Simulation summary

With r²SCAN, we obtain for orthorhombic MnIBr in Pmn21 a largest site-resolved magnetic moment of 4.47 μ_B, a magnetization of 0.00 T and a ferromagnetic stabilization energy relative to the lowest competing magnetic order of -41 meV per magnetic atom. Calculations on hexagonal EuGa2 intermetallic in P63/mmc with PBE yield a largest site-resolved magnetic moment of 6.73 μ_B, a magnetization of 1.20 T, an absolute value of the spin polarization at E_F of 64 % and a ferromagnetic stabilization energy relative to the lowest competing magnetic order of 12 meV per magnetic atom. Calculations on triclinic lithium manganese oxide Li2MnO2 in P1 with r²SCAN+rVV10 yield a largest site-resolved magnetic moment of 3.60 μ_B, a magnetization of 0.00 T and a ferromagnetic stabilization energy relative to the lowest competing magnetic order of -66.4 meV per magnetic atom. Calculations on Eu2PO3N in Cmc21 with r²SCAN+rVV10 yield a largest site-resolved magnetic moment of 6.68 μ_B, a magnetization of 1.62 T and a ferromagnetic stabilization energy relative to the lowest competing magnetic order of 13 meV per magnetic atom. With PBE, we obtain for spinel ZnCr2Se4 a largest site-resolved magnetic moment of 2.82 μ_B, a magnetization of 0.47 T and a ferromagnetic stabilization energy relative to the lowest competing magnetic order of 4 meV per magnetic atom. When ZnCr2Se4 (Fd-3m) is measured, the ordered moment is 3.04 μB (for Cr, 1.5 K, powder neutron diffraction) and the saturation moment per atom is 0.8571 μB (spinel, 2 K, magnetisation). Calculations on LiEuAs in P-6m2 with r²SCAN+rVV10 yield a largest site-resolved magnetic moment of 6.87 μ_B, a magnetization of 1.24 T, an absolute value of the spin polarization at E_F of 100 % and a ferromagnetic stabilization energy relative to the lowest competing magnetic order of 8 meV per magnetic atom. With r²SCAN, we obtain for Heusler Fe2VSi a largest site-resolved magnetic moment of 1.45 μ_B, a magnetization of 0.00 T, an absolute value of the spin polarization at E_F of 0.0 % and a ferromagnetic stabilization energy relative to the lowest competing magnetic order of -92 meV per magnetic atom. Calculations on trigonal MnSiF6 in P312 with r²SCANh yield a largest site-resolved magnetic moment of 4.31 μ_B, a magnetization of 0.00 T and a ferromagnetic stabilization energy relative to the lowest competing magnetic order of -1 meV per magnetic atom. Calculations on V3Fe2Ge3B in P63/mcm with PBEsol (remark: the magnetic order is undecided) yield a largest site-resolved magnetic moment of 1.66 μ_B, a magnetization of 0.00 T, an absolute value of the spin polarization at E_F of 0.0 % and a ferromagnetic stabilization energy relative to the lowest competing magnetic order of -3 meV per magnetic atom. With r²SCAN, we obtain for cubic rubidium manganese bromide RbMnBr3 in Pm-3m a largest site-resolved magnetic moment of 4.44 μ_B, a magnetization of 0.00 T and a ferromagnetic stabilization energy relative to the lowest competing magnetic order of -62 meV per magnetic atom. As measured, RbMnBr3 (CsNiCl3 type, P63/mmc) has an ordered moment of 3.6 μB (for Mn, extrapolated to 0 K, neutron diffraction). With r²SCAN, we obtain for hexagonal Na3Be3SiAs2 in P-6m2 a largest site-resolved magnetic moment of 0.07 μ_B, a magnetization of 0.03 T, an absolute value of the spin polarization at E_F of 10 % and a ferromagnetic stabilization energy relative to the lowest competing magnetic order of 6.4 meV per magnetic atom. With r²SCAN, we obtain for orthorhombic cesium vanadium phosphide Cs2VP2 in Ibam (remark: the magnetic order is undecided) a largest site-resolved magnetic moment of 1.10 μ_B, a magnetization of 0.07 T, an absolute value of the spin polarization at E_F of 100 % and a ferromagnetic stabilization energy relative to the lowest competing magnetic order of 0.0 meV per magnetic atom.